Calculated properties

V₂AlB₆ (space group P6/mmm); DFT (r2SCAN); magnetic moment: 0.00 μB/atom
Na2Ba2UO2S4 (space group P-1), F on S's site, site 2i at 0.32 0.66 0.82; r2SCAN with HSE06 band edges; zero phonon line (hole capture at charge 0): 1.31 eV; relaxation energy (hole capture at charge 0): 0.53 eV; mean phonon energy (hole capture at charge 0): 56 meV; lower bound on the Huang Rhys factor (hole capture at charge 0): 9.5; classical barrier to nonradiative capture (hole capture at charge 0): 0.28 eV; emission peak if radiative (hole capture at charge 0): 0.78 eV
NaCuRhF₆ (space group P4₂nm); r2SCAN+U; calculated band gap: 1.21 eV
CsAg5Te3 (space group P42/mnm); r2SCAN+rVV10; electron effective mass: 0.29 m_e
ordered Mg₀.₂₅Zn₀.₇₅S (space group P3m1); DFT (r2SCAN); lowest optical phonon at the zone centre (negative if imaginary): 53.65 cm⁻¹; mean lattice thermal conductivity at 300 K: 18.22 W/(m K); lattice thermal conductivity across the c axis at 300 K: 20.31 W/(m K); lattice thermal conductivity along the c axis at 300 K: 14.05 W/(m K); mean lattice thermal conductivity at 300 K with a single isotope of each element: 19.04 W/(m K)
MgMnAu2 (space group P4/mmm); DFT (r2SCAN); field gradient Vzz (Mg): 0.25 ×10²¹ V/m²; field gradient's asymmetry (Mg): 0.00; quadrupole coupling size (Mg): 1.19 MHz; highest NQR line (Mg): 0.356 MHz; field gradient Vzz (Mn): -0.69 ×10²¹ V/m²; field gradient's asymmetry (Mn): 0.00
Bi₂GeO₅ (space group Cmc2₁); DFT (r2SCAN); bulk over shear modulus: 1.50; longitudinal sound speed: 3.96 km/s; transverse sound speed: 2.35 km/s; mean sound speed: 2.61 km/s; Debye temperature: 317 K; minimum lattice thermal conductivity: 0.81 W/(m K)
SrMg₅Sn₃ (space group Cmcm); hybrid DFT (HSE06); calculated band gap with spin-orbit coupling: 0.00 eV
Ti₂Ru (space group P3̄m1); DFT-LDA; density of states within about 0.2 eV of the Fermi level: 1.188 states/eV per atom; spin polarisation near the Fermi level: -3.98 %; largest spin moment on one atom: 0.599 μB
Ni₂AgCuIn₈ (space group P422); HSE12+SOC; density of states within about 0.4 eV of the Fermi level: 0.337 states/eV per atom
Ga₃AlP₂As₂ (space group R3m); DFT-LDA (remark: doubtful: it includes the strain energy of another functional's geometry); formation energy: -0.39 eV/atom
ordered Ir₃Si₀.₅Ge₀.₅ (space group I4̄2m), [001] axis strained uniaxially by +0.75%; r2SCAN-L; volume: 14.4 Å³/atom
Sr₂AlGeP (space group P2₁/m), v_{Ge}, defect formation energy minimized over growth conditions; r2SCAN+rVV10 with HSE06 band edges (remark: further charges may be stable); formation energy with Fermi level at valence band top (charge +4): 2.44 eV; formation energy with Fermi level at valence band top (charge +3): 1.94 eV; formation energy with Fermi level at valence band top (charge +2): 1.53 eV; formation energy with Fermi level at valence band top (charge +1): 1.81 eV; formation energy with Fermi level at valence band top (charge 0): 2.31 eV
A15 Mo₃Ge; DFT (r2SCAN); bulk modulus: 253 GPa
Sc₄SbTe₃ (space group Cmmm); r2SCAN+rVV10; absorption of a small sphere in water (400 to 700 nm): 15 μm²/μm³; absorption of a small sphere in water (700 to 1350 nm): 18 μm²/μm³
Si₁₋ₓGeₓ (x = 0.125)/Si₁₋ₓGeₓ (x = 0.34375) heterostructure, pseudomorphic on Si(001); HSE06 + SOC; electron barrier from the first layer into the second: 0.0804 eV; hole barrier from the first layer into the second: -0.227 eV; calculated first layer's gap: 1.02 eV; calculated second layer's gap: 0.875 eV
ordered TaW₀.₅Mo₀.₅ (space group Fm3̄m); DFT (PBEsol); lowest optical phonon at the zone centre (negative if imaginary): 167.9 cm⁻¹
3R-NbS₂ (space group R3m), (0001) plane strained biaxially by -0.5%; optB88-vdW (remark: without LO-TO splitting); highest zone-center phonon: 377 cm-1 [observed: unstrained NbS2 (3-layer polytype, R3m): highest zone-centre phonon 450 cm⁻¹ (Raman spectroscopy)]
Ti2WMoS2Se6 (space group Pmm2), -1% biaxial strain in the (010) plane; HSE06+D3(BJ); density of states within about 0.4 eV of the Fermi level: 0.281 states/eV per atom; energy relative to the unstrained cell: 2.809 meV/atom; mean in-plane stress, positive in tension: -2.383 GPa
MgGaN (space group P4/nmm); DFT-LDA; density of states within about 0.4 eV of the Fermi level: 0.074 states/eV per atom
CaY₂F₈ (space group C2/m); DFT (r2SCAN); electron effective mass: 1.10 m_e
AcPtGa₃ (space group I4mm); DFT (r2SCAN); magnetic moment: 0.00 μB/atom
C14H20CuN4O12Zn (space group P-1), (100) surface, ending in O over H and HO, from the bulk band edges; r2SCAN+rVV10; surface electron affinity: 3.99 eV
La₂Ir₃ZnP₄ (space group P4̄m2); DFT (r2SCAN); permittivity at 633 nm (ε1): 3.9; permittivity at 633 nm (ε2): 11